Calculated properties

Compound & Symmetry & Case & Theory & Remark & Result & lab value \\
\hline
Ca3Al2Hf2SiO12 & I41/acd & site: Ca2 & an estimate of Ce³⁺'s light (r2SCAN+U ΔSCF and a learned potential's force constants) & - & estimated Stokes shift of the Ce³⁺ emission 0.27 eV; estimated FWHM of each of the two Ce³⁺ emission bands at 300 K 220 meV & - \\
monoclinic ordered BeCdZn0.5Hg0.5S3 & #8 & - & vdW-DF-cx+U & - & calculated energy band gap 1.32 eV & - \\
cubic Cr3Ga & #225 & - & r2SCAN & - & formation energy per atom -0.05 eV/atom & Cr3Ga (Pm-3n): formation enthalpy -47.2 kJ/mol (powder, 298 K, direct synthesis calorimetry) \\
tetragonal MgTi2Au3 & #123 & - & r2SCAN & - & electronic density of states near the Fermi level (within about 0.2 eV) 0.649 states/eV per atom; electron spin polarization in an energy window around EF 20.91 %; highest spin magnetic moment among all atomic sites 0.850 Bohr magnetons & - \\
cubic V2MoRu & #225 & - & r2SCAN & - & bulk modulus B0 259 GPa & - \\
rhombohedral VCrC2 & #166 & - & r2SCAN & - & density of electronic states at εF 0.31 per eV per atom & - \\
monoclinic TlMoOI4 & #5 & - & r2SCAN+U+rVV10 & - & electron occupation of the 2p subshell per oxygen atom 4.6; occupied O 2p band center relative to the valence band maximum -5.31 eV; electron occupation of the 5p subshell per iodine atom 5.2; occupied I 5p band center relative to the valence band maximum -1.96 eV & - \\
amorphous Sb28Ge10Se57S5 & - & - & r2SCAN with HSE06's shift & a learned potential made the glass & n (λ = 1550 nm) 2.907 & - \\
Zr3Mg & Pmmm & on the lattice of Zr3Zn & HISS & - & lowest zone-center optical phonon frequency (negative if imaginary) 123.2 cm⁻¹ & - \\
monoclinic Hg3MoTe2F6 & #12 & - & r2SCAN+U+rVV10 & - & electric field gradient (EFG) Vzz at molybdenum nuclei -15.0 ×10²¹ V/m²; molybdenum electric field gradient (EFG) asymmetry parameter 0.09; Mo quadrupolar coupling magnitude 7.96 MHz; highest NQR transition frequency for Mo 2.39 MHz; electric field gradient (EFG) Vzz at tellurium nuclei -17.8 ×10²¹ V/m²; tellurium electric field gradient (EFG) asymmetry parameter 0.55 & - \\
tetragonal Mg3Y2 & #123 & - & HSE06 & doubtful: it includes the strain energy of another functional's geometry & formation energy per atom -0.11 eV/atom & - \\
tetragonal Sc5CS4 & #87 & - & r2SCAN & - & CIELAB lightness L* 46; CIE a* 10; CIELAB b* -16; C* (CIELAB color) 19 & - \\
C10H24Br2GeP2 & C2/c & - & r2SCAN+rVV10 & - & electric field gradient (EFG) Vzz at bromine nuclei 20.9 ×10²¹ V/m²; bromine electric field gradient (EFG) asymmetry parameter 0.03; Br quadrupolar coupling magnitude 156 MHz; highest NQR transition frequency for Br 77.9 MHz & - \\
monoclinic NaVOF4 & #14 & - & r2SCAN & - & electron occupation of the 3d subshell per vanadium atom 2.7; occupied V 3d band center relative to the valence band maximum -2.82 eV; electron occupation of the 2p subshell per oxygen atom 4.4; occupied O 2p band center relative to the valence band maximum -1.13 eV; electron occupation of the 2p subshell per fluorine atom 5.6; occupied F 2p band center relative to the valence band maximum -1.88 eV & - \\
ScHf3Ti2 & P-62m & - & r2SCAN & - & (ρλ)_c 20.79 10⁻¹⁶ Ω m² & - \\
monoclinic CsKSn2O3 & #5 & on the lattice of CsKPb2O3 & RS-DDH & - & calculated minimum vertical band gap 2.832 eV & - \\
orthorhombic ZrTaFe & #38 & - & r2SCAN & - & plasma frequency 1.72 eV; RMS Fermi velocity 1.70 ×10⁵ m/s; ρ·λ 31.1 ×10⁻¹⁶ Ω m²; smallest intraband plasma frequency 0.86 eV; maximum plasma frequency 2.04 eV; product of resistivity and electron mean free path along the most favourable axis 23.1 ×10⁻¹⁶ Ω m² & - \\
hexagonal TiRh3 & #194 & - & HSE06 & doubtful: it includes the strain energy of another functional's geometry & formation energy per atom -0.77 eV/atom & - \\
tetragonal Fe2CoB2 & #127 & - & r2SCAN & - & crystallographic density Dx 7.36 g/cm3; E_hull (compound itself excluded from the hull) 27 meV/atom; cohesive energy (E_coh) 5.52 eV/atom; DOS at EF 0.51 per eV per atom & - \\
monoclinic FrCdSbTe3 & #11 & - & r2SCAN+rVV10 & - & Sb quadrupolar coupling magnitude 104 MHz; highest NQR transition frequency for Sb 31.1 MHz & - \\
orthorhombic Ta3W & #65 & (1 1 1) facet, terminated by a half-occupied layer of W, with Ta beneath & r2SCAN & - & workfunction 4.45 eV & - \\
tetragonal PdPt5Cu2 & #139 & - & HSE06 & doubtful & electronic density of states near the Fermi level (within about 0.4 eV) 0.571 states/eV per atom & - \\
monoclinic KOH & #14 & - & vdW-DF-cx & - & unit-cell edge length a 5.589 Å; b 3.949 Å; cell length c 7.870 Å; interaxial angle β 110.90 ° & a = 5.947 Å (77 K, neutron powder diffraction, on the paper's own axes) \\
rhombohedral InGeTe2 & #166 & -0.5% uniaxial strain along [1-100] & PBEsol & - & cell volume per atom 27.4 A^3/atom & - \\